According to r2SCAN+rVV10, Cs2AgBiCl6 double perovskite has an energy above hull of 0.0 meV/atom, a cohesive energy of 3.16 eV/atom, a density of 4.29 g/cm³ and a formation energy with spin-orbit coupling of -1.609 eV/atom.
At the r2SCAN+rVV10 level, Nb2Pd3Se8 (space group Pbam) shows a volume of 22.3 Å³/atom.
According to r2SCAN, La8CO4N3 (space group R-3m) has a wavelength (dip in reflectance) of 560 nm and a reflectance (dip in reflectance) of 9 %.
According to r2SCAN + SOC, Cd3Se2S (space group Cc) has a valence split off energy of 0.26 eV, a valence spin splitting of 0.00 meV and a conduction spin splitting of 0.00 meV.
According to r2SCAN+U and HSE06, LaMgMnSnO6 (space group Pc) has a static permittivity of 18.2.
According to r2SCAN, RhSi3P3 (space group P1) has a mean electron mass of 0.40 m_e.
According to r2SCAN+rVV10, Ba3In4Bi4 (space group Immm) has a shear modulus of 11.5 GPa, a Young's modulus of 31.1 GPa, a Poisson ratio of 0.35, a density of 7.35 g/cm³, a hydrostatic bulk modulus of 34.1 GPa and a universal anisotropy index of 1.2.
According to r2SCAN, CdAl2GeP4 (space group I-42m) has a net moment of 0.00 μB/atom.
At the r2SCAN+rVV10 level, C12H6N18ORb2 (space group C2/c) shows an energy above hull of 141 meV/atom, a cohesive energy of 5.18 eV/atom and a density of 1.97 g/cm³.
At the r2SCAN level, Sr2Pt4AgGe3 (space group P-4m2) shows a mean Bader charge (Sr) of 1.45 e, a mean Bader charge (Pt) of -0.96 e, a mean Bader charge (Ag) of -0.03 e and a mean Bader charge (Ge) of 0.32 e.
At the r2SCAN level, NaH2As3O9 (space group P-1) shows an elastic constant (C11) of 131 GPa, an elastic constant (C12) of 20.7 GPa, an elastic constant (C13) of 26.7 GPa, an elastic constant (C22) of 83.7 GPa, an elastic constant (C23) of 13.4 GPa and an elastic constant (C33) of 66.2 GPa.
According to r2SCAN + SOC, Rb2AgAlAs2 (space group Ibam) has a valence spin splitting of 0.00 meV, a valence spin splitting coefficient α of 0.00 eV Å, a conduction spin splitting of 0.00 meV and a conduction spin splitting coefficient α of 0.00 eV Å.
At the HSE06 level, Na3Cd2UO6 (space group C2/m) shows a computed band gap of 2.96 eV.
At the r2SCAN level, InGa3O6 (space group P-1) (T/K = 300) shows a lattice thermal conductivity (a) of 15 W/(m K), a lattice thermal conductivity (b) of 9.5 W/(m K) and a lattice thermal conductivity (c) of 12 W/(m K).
At the r2SCAN level, Pt3Sb2S2 (space group I213) shows an interband ε2 (0.5 eV) of 65, an interband ε2 (0.75 eV) of 56, an interband ε2 (1 eV) of 50, an interband ε2 (1.25 eV) of 28, an interband ε2 (1.5 eV) of 25 and an interband ε2 (2 eV) of 16.
According to r2SCAN+U+rVV10 shifted to the HSE06 gap, KAgFeBr5 (space group C2/c) has a refractive index at 589 nm (at 16° from c) of 1.94, a refractive index at 589 nm (nearly perpendicular to the bc plane) of 2.04 and a refractive index at 589 nm (at 15° from b) of 2.19.
Measurements on unstrained CuCNS (beta, hexagonal (rhombohedral), R3m) find a band gap of 3.6 eV (powder, UV-visible absorption). According to HSEsol, β-CuCNS (space group R3m) (-3% biaxial strain in the (10-10) plane) has a computed band gap of 3.16 eV.
According to HSE06 + SOC, holes in Ba2InSbO6 (space group Fm-3m) has a Seebeck coefficient at 900 K (doping 1e+18 per cm³) of 845 μV/K, a Seebeck coefficient at 900 K (doping 1e+19 per cm³) of 647 μV/K, a Seebeck coefficient at 900 K (doping 1e+20 per cm³) of 449 μV/K and a Seebeck coefficient at 900 K (doping 1e+21 per cm³) of 252 μV/K.
When BaF2 (Fm-3m) is measured, the volume is 19.86 Å³/atom (diffraction). According to vdW-DF2, cubic BaF2 (space group Fm-3m) has a volume of 21.1 Å³/atom.
According to r2SCAN with HSE06 band edges, a vacant Ge site in ScGeSbO6 (space group P42nm) has a zero phonon line (electron capture at charge -3) of 1.81 eV, a relaxation energy (electron capture at charge -3) of 1.05 eV, a mean phonon energy (electron capture at charge -3) of 67 meV, a lower bound on the Huang Rhys factor (electron capture at charge -3) of 15.7, a classical barrier to nonradiative capture (electron capture at charge -3) of 0.14 eV and an emission peak if radiative (electron capture at charge -3) of 0.76 eV.
At the r2SCAN level, LaCH (space group C2/m) shows a wavelength (dip in reflectance) of 440 nm and a reflectance (dip in reflectance) of 9 %.
According to r2SCAN+rVV10, 1T-VSe2 has an energy above competing phases of 10 meV/atom and a states at Fermi level of 0.39 per eV per atom.
According to r2SCAN + SOC, (NH4)2NbOF5 (space group C2/c) has a valence spin splitting of 0.00 meV, a valence spin splitting coefficient α of 0.00 eV Å, a conduction spin splitting of 0.00 meV and a conduction spin splitting coefficient α of 0.00 eV Å.
According to PBEsol, ZnPdCu2 (space group P4/mmm) has a volume of 12.6 Å³/atom.
According to a dielectric-dependent hybrid + SOC, β-Ga2O3/β-In0.25Ga1.75O3 on β-Al0.25Ga1.75O3(−201) (remark: this method failed a lab check: barrier for holes) has a hole barrier from the first layer into the second of -0.168 eV.
According to r2SCAN+U+rVV10, Mo2O5 (space group Pmmn) (T/K = 300) has a lattice thermal conductivity within one 100 nm grain (a) of 8.9 W/(m K), a lattice thermal conductivity within one 100 nm grain (b) of 5.8 W/(m K) and a lattice thermal conductivity within one 100 nm grain (c) of 6.1 W/(m K).
At the r2SCAN level, Sr2IO6 (space group P4/mnc) shows a states at the Fermi level per eV per atom of its element (Sr 4d) of 0.008, a states at the Fermi level per eV per atom of its element (I 5p) of 0.00 and a states at the Fermi level per eV per atom of its element (O 2p) of 0.17.
According to r2SCAN, Bi2RuFeO6 (space group R-3m) has a net moment of 0.60 μB/atom.
According to Meep, on r2SCAN+rVV10 with the gap of HSE06, MgGa2SiN4 (space group I-42m) has a wire-grid extinction ratio at 193 nm of 14.1 dB and a wire-grid transmittance at 193 nm of 32 %.
In experiments on unstrained CdSnP2 (chalcopyrite, I-42d), the band gap is 1.17 eV (298 K, direct). According to HSEsol, CdSnP2 chalcopyrite ((001) plane strained biaxially by +3%, remaining dimensions unchanged) has a computed band gap of 0.73 eV.
According to HSE06, the (0 1 -1) surface of C22H18CuLu2N2O18 (space group P-1) (terminated by H (out of CH) over 3 H (out of CH4), C, CH (out of CH4), C (out of CH) and H, from the bulk band edges) has a surface electron affinity of 2.31 eV.
At the r2SCAN+rVV10 level, Na3TaSe2S2 (space group Fmm2) shows a distance to the next valence band of 0.15 eV.